In the lab, unstrained MoS2 (P63/mmc) shows a highest zone-centre phonon of 470 cm⁻¹ (300 K, infrared reflectivity). MoS2 (R-3m) (on the lattice of HfS2) was studied in rVV10 (remark: doubtful; without LO-TO splitting), where its highest phonon wavenumber at q = 0 (without LO–TO splitting) equals 280 cm⁻¹.